Zn6CuRu in Cmmm by r2SCAN => reflectance (450 nm) 50 %, reflectance (550 nm) 48 %, reflectance (633 nm) 54 %, reflectance (650 nm) 54 %
pyrite FeS2 in Pa-3 by r2SCAN => vibrational free energy (50 K) 61 meV/atom, vibrational free energy (100 K) 60 meV/atom, vibrational free energy (200 K) 54 meV/atom, vibrational free energy (298 K) 40 meV/atom, vibrational free energy (600 K) -40 meV/atom, vibrational free energy (1000 K) -203 meV/atom
ULi4O5 in I4/m, interstitial lithium by DD-RSH-CAM => transition level above valence band (+1/0) 3.68 eV, transition level below conduction band (+1/0) 2.14 eV
Sc3RuBr4 in P21/m, (102) surface by r2SCAN+rVV10 => surface energy 0.15 J/m2
Lu0.5Y0.5VO3 in Pnma, chemically disordered alloy by r2SCAN+U => mixing energy 1.5 meV/atom, interaction parameter 0.029 eV per shared site, net spin moment 0.40 μB/atom, density 6.90 g/cm³, volume above Vegard's law 0.0 %
SrYPd2P2 in P-3m1 by r2SCAN => bulk modulus 98 GPa
VYSbO6 in Cc by r2SCAN+U => nearest neighbours (V–O) 1.89 Å, nearest neighbours (Sb–O) 1.96 Å, nearest neighbours (Y–O) 2.26 Å
ordered Hg0.75Cd0.25S in I-42m, antisite mercury on the cadmium sublattice, optimal growth conditions for forming the defect by r2SCAN+rVV10 with HSE06 band edges => formation energy with Fermi level in mid gap 0.06 eV
cubic CaTe(100)/cubic Ge(100) by r2SCAN+rVV10 => work of separation 0.682 J/m², shortest distance across 2.85 Å, interface dipole -1.08 eV
Nb3ScBi6O18 in P1 by r2SCAN => energy above hull 0.0 meV/atom, cohesive energy 5.33 eV/atom, density 7.91 g/cm³, formation energy with spin-orbit coupling -2.078 eV/atom
antimony selenide iodide (SbSeI) in Pnma, biaxial ε∥ = +1.5%, (001) plane by LDA => volume 29.9 Å³/atom [measured: unstrained SbSeI (Pnma): volume 31.15 Å³/atom (diffraction)]
barium iridium trioxide (BaIrO3) in C2/c by r2SCAN+rVV10 => density of states within about 0.4 eV of the Fermi level 0.580 states/eV per atom
In2TlK3Cl6 in C2/m by r2SCAN+rVV10 => hole mass (at 18° from c) 10 m_e, hole mass (along b) 12 m_e, hole mass (at 18° from the normal to the bc plane) 17 m_e
CdI2/PbFI bilayer by r2SCAN+rVV10 with HSE06 band edges => electron barrier from the lower sheet into the upper 0.643 eV
BaSrNH in Cm, +2% biaxial strain in the (010) plane by PBEsol => volume 21.0 Å³/atom
HgLi2GeS2Se2 in Fmm2, biaxial ε∥ = +2%, (001) plane by GLLB-SC => theoretical smallest direct gap 2.142 eV
Ga6PdMg in C2/m by r2SCAN => volume 17.8 Å³/atom
C8H8N2O2 in C2/c, at 1.5 GPa by r2SCAN+D3(BJ) (remark: doubtful) => hole mass (harmonic mean over directions) 2.945 m_e
Y3As2P in Fddd by r2SCAN => field gradient Vzz (P) -0.10 ×10²¹ V/m², field gradient's asymmetry (P) 0.49
K3Ta3O12B2 in P-62m, electron transport by r2SCAN + SOC => Seebeck coefficient at 900 K (doping 1e+18 per cm³) -628 μV/K, Seebeck coefficient at 900 K (doping 1e+19 per cm³) -431 μV/K, Seebeck coefficient at 900 K (doping 1e+20 per cm³) -246 μV/K, Seebeck coefficient at 900 K (doping 1e+21 per cm³) -108 μV/K
Al5Ga2N7 in R3m by HSE06 => theoretical band gap 3.96 eV
InGa6P7 in I-4m2 by r2SCAN => volume 21.0 Å³/atom
Co4FeMn3 in P4/mmm by r2SCAN => permittivity at 633 nm (ε1) 7.0, permittivity at 633 nm (ε2) 22
a-Al0.9Si0.1O0.34N0.8/4H-SiC gate stack by r2SCAN (remark: a learned potential made the glass) => insulator density 2.94 g/cm³, insulator's optical permittivity 3.77
K3AuTe in Cmcm by r2SCAN+rVV10 => volume 38.7 Å³/atom
TaMgCa2O6 in P21/c by r2SCAN => elastic constant (C44) 72.6 GPa, elastic constant (C55) 59.7 GPa, elastic constant (C66) 58.5 GPa, elastic constant (C15) -4.0 GPa, elastic constant (C25) -2.7 GPa, elastic constant (C35) 12.0 GPa
Ti2Pb3O5F4 in I4/mmm, at 16 GPa by vdW-DF-cx => theoretical smallest direct gap 1.886 eV
CrMnBa2O6 in C2/m by r2SCAN+U => effective density of valence states at 300 K 2.7e+20 per cm³, distance to the next valence band of its spin 0.04 eV, distance to the valence top of the other spin 0.61 eV
Pt4CaGe2 in P42/mnm, neutral interstitial germanium, 28-atom supercell, referenced to the pure elements by MACE-MPA-0 (machine-learned potential) => formation energy 1.96 eV
Ta5S8 in C2/m, at 4.5 GPa by rev-vdW-DF2 => volume 17.0 Å³/atom
CrPdGeO6 in P42nm by r2SCAN and PBEsol+U => highest polar longitudinal frequency 789 cm-1
tetragonal Co2B(110)/β-W(111) by r2SCAN+rVV10 => work of separation 6.54 J/m², shortest distance across 2.36 Å, contact potential 0.46 eV